SrCAs2 in R-3m by GLLB-SC -> computed smallest direct gap 1.536 eV
WMo2Te2O15 in Cc by r²SCAN -> net magnetic moment 0.0 μB/atom
RbCuMgSe2 in I-4m2 by HSE -> formation energy -1.1 eV/atom
LiGa2SbO6 in R3 by GGA-PBE -> electron mass in the lightest direction 0.28 mₑ, electron mass in the heaviest direction 0.30 mₑ, density-of-states mass of the electrons 0.29 mₑ, electrons' distance to the next band at their edge 4.41 eV, electrons' least distance to the next band, among the states near their edge 4.29 eV, hole mass in the lightest direction 2.73 mₑ
antiperovskite MgCNi3 by GGA-PBEsol -> lowest optical phonon at the zone centre (negative if imaginary) 137.8 cm⁻¹
Sr2MgReO6 in C2/m by GGA-PBE -> volume 13 Å³/atom; vs experiment: Sr2MgReO6 (I4/mmm): volume = 12.30 Å³/atom (diffraction)
Si2N in P42/mnm by GGA-PBEsol -> density of states within about 0.2 eV of the Fermi level 0.285 states/eV per atom, Drude plasma energy (mean over directions) 5.362 eV, Drude plasma energy (in the basal plane) 4.939 eV, Drude plasma energy (along c) 6.120 eV, resistivity times mean free path, ρλ (mean over directions) 15.80 10⁻¹⁶ Ω m², resistivity times mean free path, ρλ (in the basal plane) 20.61 10⁻¹⁶ Ω m²
Cd2MgS3 in Imm2 by GGA-PBEsol -> computed band gap 1.7 eV
RbTi2O2F5 in Pmm2 by r²SCAN -> density 3.37 g/cm³, energy above competing phases 78 meV/atom, cohesive energy 5.46 eV/atom
VSn3S4Se4 in P-3m1 by DFT-LDA (remark: doubtful: it includes the strain energy of another functional's geometry) -> formation energy -0.5 eV/atom
wurtzite MgS in P6_3mc by HSE -> computed band gap 4.6 eV
NaAgAl2Cl8 in I-4 by r²SCAN+rVV10 -> energy above competing phases 18 meV/atom
ordered Ta0.5Nb0.5SSe in Cm, freestanding sheet, thickness 1 layer by rev-vdW-DF2 -> cleavage energy 0.4 J/m2
zinc blende BeTe, pressure: 6 GPa by LAK -> volume 21 Å³/atom
Zn2SeIBr in C222 by HSE06+D3 -> net magnetic moment 0.0 μB/atom
AgAsOF4 in I-4 by r²SCAN+rVV10 -> computed Kane energy of the transition across the least direct gap 0.08 eV
Hf9Os4Si in P6_3/mmc by r²SCAN -> density 14.81 g/cm³, energy above competing phases 147 meV/atom, cohesive energy 7.21 eV/atom, states at Fermi level 0.92 per eV per atom
SrSi2 in P6/mmm by GGA-PBE -> density 3.46 g/cm³, energy above competing phases 51 meV/atom, cohesive energy 3.89 eV/atom, states at Fermi level 0.64 per eV per atom; vs experiment: SrSi2 (cubic, P4332): density = 3.35 g/cm³
InGaS2 in P63mc, sheet, 1 layer by PBE+D3(BJ) -> cleavage energy 0.3 J/m2
NaCl-type ThGe by r²SCAN+rVV10 -> density 9.04 g/cm³, energy above competing phases -134 meV/atom, cohesive energy 6.11 eV/atom, states at Fermi level 0.24 per eV per atom; vs experiment: density = 9.15 g/cm³ (NaCl type, pycnometry)
CsYMnSe3 in Cmcm by r²SCAN+rVV10 -> volume 30 Å³/atom
Re2Al in I4/mmm by r²SCAN+rVV10 -> net magnetic moment 0.0 μB/atom
LiAg2AuCl6 in P-1 by r²SCAN+rVV10 -> density 4.76 g/cm³, energy above competing phases 31 meV/atom, cohesive energy 2.84 eV/atom
tetragonal PbTiO3 in P4mm, biaxial ε∥ = +2%, (001) plane by SevenNet-l3i5+D3(BJ) (machine-learned potential) -> volume 13 Å³/atom; vs experiment: unstrained PbTiO3 (P4mm): volume = 12.68 Å³/atom (298 K, diffraction)